First-principles data

Crystal; Space group; Case; Functional; Remark; Result; measured
tetragonal BaYAu2; P4/mmm; -; DFT (r2SCAN); -; states at Fermi level with spin-orbit coupling 0.83 per eV per atom; -
monoclinic SrB2S4; P21/c; conduction electrons; HSE06+SOC; -; "Seebeck coefficient at 900 K (doping 1e+18 per cm³) -742 μV/K; Seebeck coefficient at 900 K (doping 1e+19 per cm³) -544 μV/K; Seebeck coefficient at 900 K (doping 1e+20 per cm³) -346 μV/K; Seebeck coefficient at 900 K (doping 1e+21 per cm³) -151 μV/K"; -
Sr-åkermanite (Sr2MgSi2O7); -; -; DFT (r2SCAN); -; volume 13.8 Å³/atom; volume 13.81 Å³/atom (293 K, diffraction)
La6Co2Pd; P-31m; -; r2SCAN+rVV10; -; "nearest neighbours (La–Co) 2.74 Å; nearest neighbours (La–Pd) 2.92 Å"; -
cubic RhPTe; P213; -; DFT (r2SCAN); -; "nearest neighbours (Rh–P) 2.43 Å; nearest neighbours (P–Te) 2.51 Å"; -
triclinic SrTi11O20; P-1; -; r2SCAN+U; -; volume 11.2 Å³/atom; -
tetragonal Hf2PdAl8; P4/mmm; -; DFT (r2SCAN); -; "mean Bader charge (Hf) 0.77 e; mean Bader charge (Pd) -3.67 e; mean Bader charge (Al) 0.27 e"; -
AcMg6In2; P4/mmm; -; DFT (r2SCAN); -; formation energy -0.24 eV/atom; -
tetragonal NbCuGeSi; P4/nmm; -; DFT (r2SCAN); -; "interband ε2 (3 eV) 23; interband ε2 (5 eV) 16"; -
tetragonal LaCoNiGe2; I-4m2; -; DFT (r2SCAN); -; "permittivity at 633 nm (ε1) 1.5; permittivity at 633 nm (ε2) 13"; -
orthorhombic Zr3NiIr2Zn2Al; Amm2; -; DFT (r2SCAN); -; states at the Fermi level 0.75 per eV per atom; -
Sc4Os7Ge6; Im-3m; -; DFT (r2SCAN); -; net magnetic moment 0.07 μB/atom; -
cubic K2PdF6; Fm-3m; -; SCAN+rVV10; -; theoretical band gap 2.86 eV; -
monoclinic KZnPdCl6; C2; -; r2SCAN+rVV10; -; "energy above hull 63 meV/atom; cohesive energy 2.92 eV/atom; density 3.01 g/cm³"; -
melt-quenched amorphous Te0.55Ge0.25S0.2; -; -; r2SCAN with HSE06's shift; a learned potential made the glass; refractive index at 1550 nm 3.703; -
hexagonal YMg2Cu9; P63/mmc; dilute Ir impurity; DFT (r2SCAN); "it replaces Cu; with a chemical potential of -0.1 eV for the replaced atom"; heat of solution from its element -0.68 eV; -
hexagonal Ta2SiB; P63/mmc; -; PET-OMat-S (machine-learned potential); -; volume 14.4 Å³/atom; -
tetragonal In2MoO6; P42/mnm; In self-interstitial; r2SCAN with HSE06 band edges; further charges may be stable; "transition level above valence band (+3/+2) 2.00 eV; transition level below conduction band (+3/+2) 0.32 eV"; -
monoclinic MnIr2; Cm; -; DFT (r2SCAN); -; "largest atomic moment 3.70 μB; magnetisation 0.00 T; size of the spin polarisation at Fermi level 0.00 %; lead of parallel spins over the best other order -328 meV per magnetic atom"; -
rhombohedral Ag3AsSe3; R3c; -; r2SCAN+SOC; -; "valence spin splitting 0.00 meV; valence spin splitting coefficient α 0.12 eV Å; conduction spin splitting 0.00 meV"; -
cubic TiTaW4; F-43m; -; SevenNet-0 (machine-learned potential); -; formation energy -0.13 eV/atom; -
C10H2Ag4O8; P21/c; -; r2SCAN+rVV10; -; "mean Bader basin volume (Ag) 18.2 Å³; mean Bader basin volume (H) 5.2 Å³; mean Bader basin volume (C) 7.7 Å³; mean Bader basin volume (O) 13.8 Å³"; -
zincblende ZnSe; F-43m; substitutional Al on the Zn site paired with substitutional Cl on the Se site; hybrid DFT (HSE06); shallow levels aren't counted; highest stable charge 2 e; -
monoclinic YMg2Au8; C2/m; -; DFT (r2SCAN); -; elastic constant (C46) -8.7 GPa; -